Computed values

According to r²SCAN, Ba$_3$La$_2$C$_5$O$_{15}$F$_2$ [C2/m, monoclinic] (300 K) has an upper cut-off frequency enclosing 50% of the integrated spectral thermal conductivity κ(ω) of 40 1/cm.
According to r²SCAN, PbSr$_4$O$_6$ [R$\bar{3}$c, rhombohedral] has a B$_0$ of 89 GPa.
According to PBEsol+DMFT, PtSn$_2$VS$_8$ [P$\bar{3}$m1, trigonal] has a highest long-lived on-site d-electron moment in the paramagnetic (PM) phase of 0.980 μB, a largest equal-time local magnetic moment of any d shell of 1.913 μB and a quasiparticle mass enhancement of 1.923.
At the LDA level, wurtzite-derived BeSiN$_2$ (under 10 GPa pressure) shows a calculated E$_g$^dir of 5.063 eV.
At the r²SCAN level, Pb2MgTeO6 [Fm-3m] shows a formation energy of -1.6 eV atom⁻¹.
At the r²SCAN level, CuAu-I-type PtMn shows an average linear CTE at 100 K of 7.3 ppm/K, an average linear CTE at 200 K of 9.8 ppm/K, an average linear CTE at 300 K of 10.5 ppm/K, an average linear CTE at 400 K of 10.7 ppm/K, an average linear CTE at 500 K of 10.9 ppm/K and an average linear CTE at 700 K of 11.0 ppm/K.
According to r²SCAN, Sc2MoO6 [C2/c] has a density ρ of 4.47 g cm⁻³, an energy relative to competing phases of 18 meV/atom and a cohesive energy of 6.50 eV atom⁻¹.
At the SOGGA level, Ag$_2$Ce$_2$O$_2$TeS [Imma, orthorhombic] shows a highest spin moment of any atom of 0.839 μB.
At the DD-r2SCANH level, a neutral F vacancy defect (site 6 of 6) in GaSnCsF$_6$ [P1, triclinic] (supercell size: 27 atoms) (remark: doubtful) shows a calculated largest eigenvalue gap in the neighborhood of the Fermi level of 4.149 eV.
At the r²SCAN level, Zn$_4$CuMg$_5$ [P4/mmm, tetragonal] shows a CIELAB lightness of 93, a CIELAB a* of 5, a CIELAB yellow-blue coordinate b* of 2 and a colour coordinate C* (CIELAB) of 5.
According to HSE, DyLiO$_2$ [P2$_1$/c, monoclinic] (remark: 4f levels left out) has a calculated E$_g$^dir of 5.61 eV.
According to r²SCAN, Ru$_3$Ta$_2$Hf [P4/mmm, tetragonal] has an ε″ (interband, 3 eV) of 26 and an ε″ (interband, 5 eV) of 16.
At the HSE level, Th on Cu's site in TlCuThSe3 [Cmcm] shows a (2+/3+) charge transition level above the VBM of 1.04 eV, a (2+/3+) charge transition level below the CBM of 1.21 eV, a (+/2+) charge transition level above the VBM of 1.52 eV and a (+/2+) charge transition level below the CBM of 0.74 eV.
According to r²SCAN, rocksaline MoMgN$_2$ has a strongest IR peak position of 579 1/cm, an intensity of the strongest IR band of 1101 km/mol, a combined IR intensity of all vibrational modes of 2204 km/mol and a max. polar LO freq. of 798 1/cm.
According to DD-RSH-CAM, alpha-Li$_3$BN$_2$ has a calculated E$_g$^dir of 6.266 eV.
At the r²SCAN level, a random substitutional alloy of In$_{0.5}$Y$_{0.5}$TaO$_4$ [P2/c, monoclinic] shows a formation energy of -3.1 eV atom⁻¹.
At the PET-OMat-S (machine-learned potential) level, InAg$_8$ [I4/mmm, tetragonal] shows a volume of 18 Å³/atom.
At the r²SCAN level, Al$_7$Zn$_5$La [Imm2, orthorhombic] shows a volume of 17 Å³/atom.
At the r²SCAN level, Al$_3$AgMg$_2$ [R$\bar{3}$m, rhombohedral] shows a principal EFG component V$_{zz}$ at the Al site of -0.40 ×10²¹ V/m², an Al quadrupolar asymmetry parameter η$_Q$ of 1, a magnitude of e²qQ/h at the Al site of 1.43 MHz and a highest Al NQR frequency of 0.379 MHz.
According to r²SCAN, V$_2$MgO$_6$ [C2/m, monoclinic] has an electron polaron level below the CBM of 1.44 eV and an energy gain on self-trapping of an excess electron of 0.58 eV.
According to r2SCAN with HSE06 band edges, an Al vacancy defect in Al$_4$Ba$_3$O$_9$ [P$\bar{1}$, triclinic] (2i site, fractional coordinates 0.41, 0.18, 0.81, growth regime where this defect forms most readily) (remark: further charges may be stable) has a formation energy ΔE$_f$ with the Fermi level at the center of the bandgap of 3.56 eV.
At the r2SCANh level, GdMnO3 [Pnma] shows a lattice constant a of 5.863 angstrom, a b-axis lattice constant of 7.413 angstrom and a unit-cell edge length c of 5.315 angstrom. In experiments on it, a = 5.318, b = 5.866, c = 7.431 Å (orthorhombic distorted perovskite (Pbnm), single crystal, Pbnm setting, on the paper's own axes).
According to r²SCAN, Cr$_4$LaC$_4$ [I4/m, tetragonal] has a largest spin magnetic moment in an atom-centered sphere of 1.43 μB and an energy difference E$_{non}$-AM − E$_{AM}$ between the most stable non-altermagnetic and altermagnetic orders of -78 meV per magnetic atom.
According to r²SCAN, Ga$_2$InN$_3$ [Cmc2$_1$, orthorhombic] has a hull distance of 12 meV/atom, a cohesive energy of 4.20 eV atom⁻¹ and a density ρ of 6.50 g cm⁻³.